Calculated properties

## Cs1 S6 Ta2 Tl1 (space group No. 8)
hybrid DFT (HSE06) results
calculated E_g^dir: 1.87 eV

## Al4 Te9 Tl2 (space group No. 83)
hybrid DFT (HSE06) results
calculated E_g^dir: 1.76 eV

## Cl6 Pb2 Pd1 (space group No. 12)
hybrid DFT (HSE06) results
calculated E_g^dir: 2.97 eV

## half-Heusler ScNiSb (space group F-43m)
hybrid DFT (HSE06) results
calculated E_g^dir: 1.55 eV

## Al1 Na1 S2 (space group No. 9)
hybrid DFT (HSE06) results
calculated E_g^dir: 4.36 eV

## Na2 Nb4 O11 (space group No. 8)
DFT (r2SCAN) results
calculated E_g^dir: 3.62 eV
measured: Na2 Nb4 O11 (C2/c): band gap 3.6 eV (powder)

## Ni1 P2 Rb2 (space group No. 139)
hybrid DFT (HSE06) results
calculated E_g^dir: 0.65 eV

## AuGeAs2Te5 (space group P2/m)
hybrid DFT (HSE06) results
calculated E_g^dir: 0.66 eV

## Li4 Mg2 N2 O1 (space group No. 160)
hybrid DFT (HSE06) results
calculated E_g^dir: 2.49 eV

## Ga1 Mo1 O3 (space group No. 12)
r2SCAN+U results
calculated E_g^dir: 2.66 eV

## F8 Hf1 Hg1 Li2 (space group No. 82)
hybrid DFT (HSE06) results
calculated E_g^dir: 6.30 eV

## Cr1 Li1 Mn1 O4 (space group No. 74)
r2SCAN+U results
calculated E_g^dir: 1.40 eV